First-principles data

## Nb4Zn (space group Fmmm), in the Nb4Au lattice
PBEsol results
density of states within about 0.2 eV of the Fermi energy: 0.939 states/eV per atom

## CuLiS3Si (space group P1), 1/1 SL
SevenNet-0 (machine-learned potential) results
formation energy: -0.74 eV atom⁻¹

## Mg2GeO4 (space group Pnma), Al on Ge's site
r2SCAN with HSE06 band edges results
remark: further charges may be stable
number of unpaired electrons per defect of charge 0: 1
number of unpaired electrons per defect of charge -1: 0.00

## O4SrY2 (space group Pnma), temperature: 300
r2SCAN results
lattice contribution to the thermal conductivity at room temperature, maximized over direction (Boltzmann equation, r2SCAN functional): 7.12 W/m·K
average LTC at room temperature excluding isotope scattering, from r2SCAN Boltzmann transport calculations: 4.42 W/m·K
4ph share of heat-carrying phonon scattering at room temperature in r2SCAN: 11.06 %
phonon mean-free-path at a normalised accumulated thermal conductivity of 0.5 at room temperature (Peierls–Boltzmann equation, r²SCAN): 19.6 nm
phononic thermal conductivity κph parallel to the crystallographic a axis at room temperature from the BTE at the r2SCAN level: 3.22 W/m·K
component of the lattice thermal conductivity tensor along b at room temperature (DFT-r2SCAN, BTE): 7.12 W/m·K
experimental value: thermal conductivity = 7.6 W/(m K) (polycrystal, 99% dense, 300 K, laser flash with DSC heat capacity)